formula	space group	system	theory	remark	result	lab value
Pd1 Te5	P-3m1, no. 164	-	the RPA on formation and cohesion (on r2SCAN's orbitals)	-	RPA formation energy -0.09 eV/atom; E$_{coh}$ (RPA) 2.53 eV/atom	-
InAl5P2As4	P1	neutral Al-on-As antisite (site 1 of 4), 24-atom cell	DFT-LDA	doubtful: the moment doesn't fit the electron count, so bands are partly filled on this k-mesh	total spin magnetic moment of the cell 0.683 μ_B; largest atomic spin magnetic moment 0.055 μ_B	-
Br2 Cd1 F1 Rb1	P2$_1$/m, no. 11	-	r2SCAN+rVV10	-	energy offset between the first and second valence bands 0.10 eV	-
Ba2 Pd2 Zn1	Immm, no. 71	-	r²SCAN	-	crystal density 6.88 g/cm^3; signed distance to the hull of all other phases (positive above) 41 meV/atom; atomization energy per atom 3.27 eV/atom; density of states at the Fermi level 0.69 per eV per atom	-
As2 Eu1 In2	P6$_3$/mmc, no. 194	-	HSE	-	magnetization M 1.40 Bohr magnetons per atom	saturation moment per atom = 1.38 μB (single crystal, in a saturating field, 2 K, magnetization isotherm)
super-Cmcm InSb	-	-	r2SCAN+rVV10	-	rigidity modulus 20 GPa; Young's modulus 52 GPa	InSb (F-43m): shear modulus = 23 GPa (isotropic average); InSb (zincblende, F-43m): Young's modulus = 61.9 GPa (isotropic polycrystal average)
Ag2 Mg6 Pt1	P-3m1, no. 164	-	r²SCAN	-	minimum Mg–Pt interatomic distance 2.64 Å; minimum Mg–Ag interatomic distance 2.76 Å	-
minyulite (KAl$_2$(PO$_4$)$_2$(OH)·4H$_2$O)	-	-	r2SCAN+rVV10	-	C$_{44}$ 33.5 GPa; C$_{55}$ 36.7 GPa; C$_{66}$ 56.6 GPa	-
Cu1 Pd3 Zn1	Cmcm, no. 63	(001) slab, 6.1 Å thin film	MACE-MPA-0 (machine-learned potential)	-	surface energy per unit area 1.34 J m-2	-
La2Pt8NiPd	P6/mmm	+2% biaxial strain in the (10-10) plane, other dimensions held	HSE	-	D(E) averaged from about 0.4 eV below to about 0.4 eV above E$_F$ 0.559 states/eV per atom	-
Al4 Ba1 Ca1 Se4 Te4	C222, no. 21	ε_[010] = -0.75%, uniaxial	PET-OMAD-S (machine-learned potential)	-	V/N 29.5 Å^3/atom	-
Pnma Sn2S3(001) on C2 BaTi2O5(10-1)	-	-	r2SCAN+rVV10	-	work of separation W$_{sep}$ 0.805 J m-2; smallest cross-interface atomic separation 2.18 Å; interface dipole barrier 0.678 eV	-